Benchmark for low clinoenstatite MgSiO3

### Heat capacity at 300 K
| source | value | notes |
|---|---|---|
| r²SCAN | 81.5 J/(K mol MgSiO3) | calculated |
| measured | 19.45 cal/(mol K) | heat capacity, clinoenstatite, 298 K |
| measured | 81.9 J/(mol K) | heat capacity, clinoenstatite, 298 K |
| measured | 19.56 cal/(mol K) | heat capacity, clinoenstatite, 298 K |
| measured | 79.1 J/(mol K) | heat capacity, clinoenstatite, presumably 298 K |

### Volume
| source | value | notes |
|---|---|---|
| PET-OMAD-S (machine-learned potential) | 10.45 Å³/atom | calculated |
| PET-OMat-S (machine-learned potential) | 10.81 Å³/atom | calculated |
| PBE | 10.81 Å³/atom | calculated |
| MACE-MPA-0 (machine-learned potential) | 10.84 Å³/atom | calculated |
| the RPA on the volume (on r2SCAN's orbitals) | 10.4 Å³/atom | calculated |
| r2SCAN0 | 10.2 Å³/atom | calculated |
| SevenNet-l3i5 (machine-learned potential) | 10.79 Å³/atom | calculated |
| rigid-ion Morse (force field) | 10.73 Å³/atom | calculated |
| r2SCAN+rVV10 | 10.28 Å³/atom | calculated |
| r²SCAN | 10.38 Å³/atom | calculated |
| HSE06 | 10.47 Å³/atom | calculated |
| PBEsol | 10.43 Å³/atom | calculated |
| measured | 10.46 Å³/atom | diffraction |
| measured | 10.61 Å³/atom | diffraction |

### Static dielectric constant
| source | value | notes |
|---|---|---|
| r²SCAN | 6.9 | calculated |
| measured | 6 | clinoenstatite |